DFT results

r²SCAN+D3(BJ) run on V2ZrS5Te (P3m1) (remark: without LO-TO splitting) finished: highest zone-center phonon frequency = 394 cm-1
PET-OMat-S (machine-learned potential) run on rhombohedral nickel gallium antimonide NiGaSb (R-3m) (remark: without LO-TO splitting) finished: highest zone-center phonon frequency = 198 cm-1
r²SCAN+D3(BJ) run on monoclinic AgNCO (P2_1/m) (remark: without LO-TO splitting) finished: highest zone-center phonon frequency = 2245 cm-1; vs lab value: highest zone-centre phonon = 2152 cm⁻¹ (powder, FT-IR absorption)
SevenNet-0 (machine-learned potential) run on tetragonal VBBiO (P4/nmm) (remark: without LO-TO splitting) finished: highest zone-center phonon frequency = 590 cm-1